compound, symmetry, system, expt., functional, remark, result
Hf4Zn2Cd5, P2/m, -, -, GGA-PBEsol, -, average volume per atom 19.3 Å³ per atom
LaTaO₄ (lanthanum tantalate), #61, -1.2% (001) biaxial strain, -, r²SCAN, -, harmonic mean of the directional hole effective masses 0.933 m₀; E(ε) − E(0) 4.228 meV/atom; mean in-plane stress σ_∥ (positive = tensile) -4.157 GPa
Sc4Ag3Au2, P-3m1, -, -, r²SCAN, -, theoretical fundamental gap including spin–orbit effects 0.00 eV
YNiAl2, Cmcm, -, -, r²SCAN, -, maximum phonon wavenumber 376 cm⁻¹; average phonon frequency ⟨ω⟩ 215 cm⁻¹; first-moment Debye temperature 413 K; width of the widest forbidden frequency range between phonon bands 24 cm⁻¹; zero-point energy (ZPE) 40.1 meV/atom; specific heat capacity at constant volume c_V (T = 298 K) 0.448 J g⁻¹ K⁻¹
LaScO₃ (lanthanum scandate), #62, -, band gap = 6.0 eV (onset of optical conductivity), dielectric-dependent hybrid r²SCAN, -, theoretical spin-orbit-corrected bandgap E_g 6.67 eV
Sc₅SeS₄, #166, -, -, LDA, -, formation energy per atom -2.15 eV/atom
CaMnZnH6, P63/mmc, -, -, HSE, -, max. abs. magnetic moment per Mn atom (within atomic spheres) 0.74 Bohr magnetons
SnTa3(PO4)6, R3, -, -, r²SCAN shifted to the HSE06 gap, -, real part of the refractive index at 589 nm with the electric field perpendicular to c 1.65; refractive index for 589 nm light polarised parallel to the c-axis 1.40
Ti₈ON₇, #225, -, -, r²SCAN, -, electron-phonon interaction constant λ_el-ph 0.66; relative contribution of the three lowest phonon branches to λ 13 %; SC transition temperature (Tc) 8.3 K; anisotropic superconducting transition temperature 8.8 K; T_c^McMillan 9.0 K; Allen–Dynes T_c 9.3 K
Ba₂Ag₈Se₇, #31, -, -, r²SCAN, -, electron DOS effective mass 0.51 m₀; CB effective density of states at 300 K 9.2e+18 cm^-3; splitting between the lowest and second-lowest conduction bands 0.17 eV; m_h* 0.98 m₀; hole DOS mass m_dh 1.7 m₀; hole effective density of states (Nv) at 300 K 5.7e+19 cm^-3
Nb6NiRu, Pm-3, -, -, r²SCAN, -, single-crystal elastic constant C11 374 GPa; single-crystal elastic constant C12 120 GPa; single-crystal elastic constant C44 61.8 GPa
Ba₂In₃Sn, #8, -, -, r²SCAN, -, occupation n_5s per Sn atom 1.5; barycentre of the filled part of the Sn 5s band referenced to the Fermi energy -7.17 eV; occupation n_5p per Sn atom 3.2; barycentre of the filled part of the Sn 5p band referenced to the Fermi energy -2.14 eV
BaAu₂Al₃, #63, -, -, r²SCAN, -, CIE 1976 lightness 82; CIE 1976 a* coordinate -1; b* 1; chroma C* 2
Y3ScAu4, P4/mmm, -, -, r²SCAN, -, average Y Bader charge 1.73 e; average Sc Bader charge 1.65 e; average Au Bader charge -1.71 e
IrPt₂Sn₄, #166, -, -, r²SCAN, -, Fermi-level density of states 0.33 per eV per atom
Ti₂Ni₂Rh, #127, -, -, r²SCAN, -, wavelength of the dip in R(λ) 650 nm; reflectance at the dip 51 %
CrSnSeF2, P4/mmm, -, -, r²SCAN, "metallic, and in good metals electrons carry most of the heat", Pugh's ductility index (B/G) 2.11; longitudinal sound velocity 4.49 km s⁻¹; transverse acoustic velocity 2.42 km s⁻¹; average elastic wave velocity v_m 2.70 km s⁻¹; T_Debye 306 K; amorphous limit of the lattice thermal conductivity 0.75 W/mK
Sr₂AgGa₄Al₃, #115, -, -, r²SCAN, -, imaginary part of the interband dielectric function at 0.5 eV 41; imaginary part of the interband dielectric function at 0.75 eV 24; imaginary part of the interband dielectric function at 1 eV 28; imaginary part of the interband dielectric function at 1.25 eV 19; imaginary part of the interband dielectric function at 1.5 eV 23; imaginary part of the interband dielectric function at 2 eV 19
"P63/mmc NiSb(10-11) on P-3m1 Mg3Nb6O11(10-10), fit 2", -, -, -, r²SCAN+rVV10, this method failed a lab check: work of separation, ideal work of separation 1.52 J/m2
RbNa₂CeCl₆, #146, -, -, r²SCAN+U shifted to the HSE06 gap, -, n(0) 1.55; high-frequency relative permittivity 2.40; n(589 nm) 1.56; zero-frequency electronic birefringence Δn(0) 0.003; Δn(589 nm) 0.003; V_d 61
La₂CrSbO₇, #74, -, -, r²SCAN+U, -, opposite-spin valence band edge below the VBM 1.24 eV; conduction band edge splitting ΔE_c between spin channels 0.10 eV
amorphous 45Al₂O₃·38.5Y₂O₃·16.5SiO₂, -, -, -, r²SCAN, a learned potential made the glass, energy of formation per atom -3.403 eV/atom
LaMg(100) (Pm3̄m)/MgF₂(110) (P4₂/mnm) interface, -, -, -, r²SCAN+rVV10, this method failed a lab check: work of separation, ideal work of separation 0.77 J/m2
reedmergnerite (NaSi₃BO₈), -, conduction-band electrons, -, HSE06 with spin–orbit coupling, -, Seebeck coefficient at 900 K and a carrier concentration of 1e+18 cm⁻³ -549 μV/K; Seebeck coefficient at 900 K and a carrier concentration of 1e+19 cm⁻³ -352 μV/K; Seebeck coefficient at 900 K and a carrier concentration of 1e+20 cm⁻³ -168 μV/K
Ba3AlAs3, Cmce, at 600 K, -, r²SCAN+rVV10, -, 3rd-order/2nd-order force ratio in percent for thermal displacements with classical statistics 29; 4ph percentage of the scattering rate of heat-carrying modes 10; percentage of lattice thermal conductivity from wave-like tunnelling 30
pyrite copper disulfide, -, -, volume = 16.17 Å³/atom (diffraction), r²SCAN, -, average volume per atom 16.1 Å³ per atom
SnBi₈Se, #166, -, -, r²SCAN+rVV10, -, formation energy per atom 0.00 eV/atom
NbSi₂ (niobium disilicide), #63, +2.4% (001) biaxial strain, -, r²SCAN, -, maximum first-shell bond length around niobium 3.063 angstrom; out-of-plane strain normal to (001) -1.374 %
Pnma IrSi(010) on Cmcm BaPdS2(110), -, -, -, r²SCAN+rVV10, -, minimum atom–atom distance between film and substrate 2.19 angstrom; dipole potential step across the interface 2.16 eV
PtGe2 on GaN(10-10), -, -, -, r²SCAN with HSE06 band edges, this method failed its lab check, barrier height Φ_Bn 1.00 eV; barrier height Φ_Bp 2.16 eV
CsTiCl3, C2/m, -, -, r²SCAN+U+rVV10 shifted to the HSE06 gap, -, n_a(589 nm) 1.78; RI at 589 nm (along b) 1.79; refractive index for 589 nm light polarised parallel to the c-axis 1.94
CuCoPtS₄, #74, -, -, r²SCAN with spin–orbit coupling, "The undoped crystal's own electrons and holes change the coefficient by 10 μV/K or more up to 10¹⁹ per cm³ at 600 K and up to 10²⁰ at 900 K, and the second set's often at heavier doping and lower temperature too. Those values, of which some even have their sign reversed, hang on the gap, and on giving electrons and holes the same relaxation time. r2SCAN usually makes a gap too narrow. HSE06 gives these bands a gap of 1.16 eV", intrinsic Seebeck coefficient at 600 K -416 μV/K; intrinsic Seebeck coefficient at 900 K -300 μV/K